* SnO$_{2}$ (110) with a monoclinic HfO$_{2}$ (11$\bar{1}$) overlayer: r2SCAN+rVV10 with HSE06 band edges E$_{v}$(HfO$_{2}$) - E$_{v}$(SnO$_{2}$) 0.406 eV, E$_{c}$(HfO$_{2}$) - E$_{c}$(SnO$_{2}$) 3.22 eV
* Y$_{2}$Ni$_{2}$Ga$_{3}$ (C2/m): DFT (r2SCAN) stiffness coefficient c$_{46}$ -12.1 GPa
* YAgTe$_{2}$ (P$\bar{4}$2$_{1}$m), n-type carriers: r2SCAN + spin-orbit coupling (remark: The undoped crystal's own electrons and holes change the coefficient by 10 μV/K or more up to 10¹⁸ per cm³ at 900 K, and the second set's often at heavier doping and lower temperature too. Those values hang on the gap, and on giving electrons and holes the same relaxation time. r2SCAN usually makes a gap too narrow. HSE06 gives these bands a gap of 1.38 eV) highest power factor normalised by the relaxation time at room temperature 12 ×10¹⁰ W/(m K² s), highest power factor normalised by the relaxation time at 600 K 42 ×10¹⁰ W/(m K² s), highest power factor normalised by the relaxation time at 900 K 73 ×10¹⁰ W/(m K² s)
* Mo$_{4}$Cr (I4/m): DFT (r2SCAN) largest atomic magnetic moment 1.53 μB, magnetic polarization J 0.00 T, absolute DOS spin polarization at E$_{F}$ 0.00 %, energy gain of the FM state over the most stable alternative spin configuration -65 meV per magnetic atom
* Yb$_{2}$O$_{2}$(CO$_{3}$) (Cmcm): DFT (r2SCAN) Yb 5d orbital occupancy per atom 1.2, ytterbium 5d band centre (filled states only, valence band top at zero) -3.31 eV, Yb 4f orbital occupancy per atom 13.1, ytterbium 4f band centre (filled states only, valence band top at zero) -1.42 eV, C 2p orbital occupancy per atom 1.4, carbon 2p band centre (filled states only, valence band top at zero) -7.05 eV
* PbH$_{3}$Br (Cmc2$_{1}$): HSE06+D3 D$_{calc}$ 4.745 g/cm^3, mean distance to the closest neighbouring atom 1.953 Å, unit-cell parameter a 7.830 Å, cell length b 5.892 Å, c lattice constant 8.803 Å, ⟨d⟩ from the Pb site to its 3 NNs 1.730 Å
* Ca$_{2}$Sc$_{2}$O$_{5}$ (C2/m): MACE-MPA-0 (machine-learned potential) bulk modulus K 129 GPa
* 1T-molybdenum diselenide: r2SCAN+D3(BJ) formation energy from the elements -0.50 eV atom⁻¹ [expt.: MoSe2 (P63/mmc): formation enthalpy = -234.2 kJ/mol (powder, 298.15 K, fluorine-combustion calorimetry)]
* LuRh4B4 (I41/acd): DFT (r2SCAN) reflectance at 450 nm 53 %, reflectance at 550 nm 53 %, reflectance at 633 nm 52 %, reflectance at 650 nm 52 %
* Rb$_{2}$Bi(ClO$_{4}$)$_{5}$ (P$\bar{1}$): r2SCAN shifted to the HSE06 gap direct absorption edge (α = 1 μm⁻¹) 6.13 eV, calculated optical absorption onset relative to E$_{g}$ 0.05 eV, direct absorption edge (α = 10 μm⁻¹) 6.40 eV, direct optical absorption coefficient α at λ = 589 nm 0.00 per μm, ideal PCE at 0.5 μm absorber thickness (direct transitions only) 0.0 %
* LaAlF$_{6}$ (Fm$\bar{3}$m): AM05 calculated energy gap 6.58 eV
* FeRh$_{3}$Al$_{2}$ (P4/mmm): N12 total magnetic moment per atom 0.66 Bohr magnetons per atom
* CsNaMg$_{2}$P$_{2}$ (P4mm): DFT (r2SCAN) mean atomic volume 27.3 Å³/atom
* calcium scandate (Cmcm), O vacancy ($\mathrm{V_{O}}$), 4c site (0, 0.45, 0.25): r2SCAN with HSE06 band edges (remark: further charges may be stable) transition level ε(2+/+) measured from the VBM 2.98 eV, transition level ε(2+/+) measured down from the CBM 1.50 eV, transition level ε(+/0) measured from the VBM 4.34 eV, transition level ε(+/0) measured down from the CBM 0.15 eV
* YNi$_{2}$SbO$_{6}$ (R3): r2SCAN+U conduction-band effective mass 0.44 mₑ
* Ag$_{2}$Au$_{3}$S$_{3}$ (C2): r2SCAN+rVV10 (remark: has imaginary modes; without LO-TO splitting) highest phonon wavenumber at q = 0 (without LO–TO splitting) 398 cm^-1